HfO(SO4) (Pnma, #62) was studied in r²SCAN, where its average high-frequency dielectric constant ε_∞ equals 2.76.

MoTlF6 (R-3, #148) was studied in GGA-PBEsol, where its magnetic moment per atom equals 0.12 Bohr magnetons per atom.

TlScSnCl6 (P312) was studied in r2SCAN+rVV10 shifted to the HSE06 gap, where its static refractive index n(0) equals 1.93, its ε_inf equals 3.74, its refractive index at a wavelength of 589 nm equals 2.00, its birefringence in the long-wavelength limit equals 0.077, its birefringence Δn at 589 nm equals 0.097 and its constringence equals 18.

Zr2Br3Cl3 (P-62m) was studied in r2SCAN + spin-orbit coupling, where its SOC-induced valence-band spin splitting equals 0.00 meV and its conduction-band spin splitting Δ_c equals 0.00 meV.

Li2CrTiO4 (Pnma, #62) was studied in r2SCAN+U, where its ΔE_f equals -2.62 eV atom⁻¹.

Within r²SCAN, ZrCoIr2 (P4/mmm, #123) (remark: metallic, and in good metals electrons carry most of the heat) is found to have a ratio of bulk modulus to shear modulus of 2.28, a longitudinal wave velocity of 4.91 km s⁻¹, a transverse acoustic velocity of 2.58 km s⁻¹, an average elastic wave velocity v_m of 2.89 km s⁻¹, a Debye temperature of 349 K and a minimum phonon thermal conductivity of 0.92 W m⁻¹ K⁻¹.

Within PBEsol+DMFT, Hg on the Ga site in TiCoPdGa (F-43m, #216) (1 in 8) is found to have a largest screened d-shell local moment in the paramagnetic phase of 0.652 μB and a largest instantaneous d-shell magnetic moment of 1.592 μB.

Li2Sr2PBi (P-6m2, #187) was studied in GGA-PBEsol, where its lowest zone-center optical phonon frequency (negative if imaginary) equals 64.33 cm⁻¹.

Sr6MgRu2O12 (C2/m, #12) was studied in r2SCAN + spin-orbit coupling, where its magnetocrystalline anisotropy constant equals 0.075 MJ/m³ and its MAE equals 0.067 meV per magnetic atom.

Within vdW-DF3-opt1, a two-dimensional crystal of Mo5S6Se4 (Cm, #8) (2 layers) is found to have a surface ionization energy of 5.49 eV.

Within r²SCAN, BaCrTeO6 (C2, #5) (at 600 K) is found to have a κ_ph ∥ a of 2.2 W m⁻¹ K⁻¹, a lattice thermal conductivity along the b axis of 2.2 W m⁻¹ K⁻¹ and a κ_L along c of 1.2 W m⁻¹ K⁻¹.

Within r²SCAN, BaAgGa (P213) is found to have a real relative permittivity (n² − k²) at 633 nm of -1.5 and an imaginary relative permittivity (2nk) at 633 nm of 21.

RbZnInBr4 (P21/m, #11) was studied in r2SCAN+rVV10, where its energy above hull (E_hull) equals 9 meV atom⁻¹, its E_coh equals 2.82 eV atom⁻¹ and its D_calc equals 4.25 g/cm^3.

Within r²SCAN, Zr2Pd2GaBi (I-42d, #122) is found to have an avg. Bader charge (Zr) of 1.66 e, an avg. Bader charge (Pd) of -1.37 e, an avg. Bader charge (Ga) of -0.13 e and an avg. Bader charge (Bi) of -0.44 e.

Within r²SCAN, a (100)-oriented WMo5Al2 surface (P-4m2, #115) (half a plane of Mo termination above Mo2Al) is found to have an E_vac − E_F of 4.26 eV.

P-type carriers in IO2F (P212121, #19) was studied in HSE06 + spin-orbit coupling, where its (S²σ/τ)_max at T = 300 K equals 11 ×10¹⁰ W/(m K² s), its (S²σ/τ)_max at T = 600 K equals 23 ×10¹⁰ W/(m K² s) and its (S²σ/τ)_max at T = 900 K equals 30 ×10¹⁰ W/(m K² s).

BaSnTeO6 (P-31c, #163) (at 300 K) was studied in r²SCAN, where its lattice thermal conductivity equals 6.2 W m⁻¹ K⁻¹, its isotopically pure lattice thermal conductivity equals 6.3 W m⁻¹ K⁻¹, its lattice thermal conductivity at a crystallite size of 100 nm equals 4.6 W m⁻¹ K⁻¹, its thermal diffusivity α (lattice only) equals 3.2 mm²/s, its heat capacity at constant volume (C_v) equals 1.96 MJ/(m³ K) and its anharmonic phonon line width in % of frequency (heat-capacity-weighted average) equals 1.1.

BiCu2AlSe4 (I-42m, #121) was studied in HSE06 + spin-orbit coupling, where its S_a (undoped, 300 K) equals 283 μV/K, its S_a (undoped, 600 K) equals 171 μV/K, its S_a (undoped, 900 K) equals 119 μV/K, its intrinsic Seebeck coefficient along the c axis at 300 K equals -174 μV/K, its intrinsic Seebeck coefficient along the c axis at 600 K equals -199 μV/K and its intrinsic Seebeck coefficient along the c axis at 900 K equals -173 μV/K.

Within r²SCAN, Sr2In3Ge2 (C2/m, #12) is found to have a Sr 4d PDOS at E_F (states/eV/Sr atom) of 0.40, an In 5s PDOS at E_F (states/eV/In atom) of 0.11, an In 5p PDOS at E_F (states/eV/In atom) of 0.27, a Ge 4s PDOS at E_F (states/eV/Ge atom) of 0.036 and a Ge 4p PDOS at E_F (states/eV/Ge atom) of 0.41.

Mg6ZnCoO8 (P4/mmm, #123) was studied in r²SCAN, where its average cobalt spin moment with its induced spin polarisation included equals 2.89 μB.

NbPdS2 (R-3m, #166) was studied in GGA-PBEsol, where its D_calc equals 6.383 g/cm^3, its mean nearest-neighbour distance equals 2.310 Å, its unit-cell parameter a equals 3.194 Å, its cell parameter along the c axis equals 23.27 Å and its avg. NN distance at the Nb site (6 neighbors) equals 2.451 Å.

SrNb2O6 (P-31m, #162) (-2.4% biaxial strain in the (0001) plane) was studied in mBJ (remark: doubtful), where its CBM effective mass equals 1.90 m_e.

MoF5 (Pbcm, #57) was studied in r2SCAN+U+rVV10, where its mean atomic volume equals 14.5 Å^3/atom. Experiment gives MoF5 (C2/m) a volume of 14.65 Å³/atom (diffraction).

kesterite Cu2ZnGeS4 was studied in r²SCAN, where its B_0 equals 83 GPa.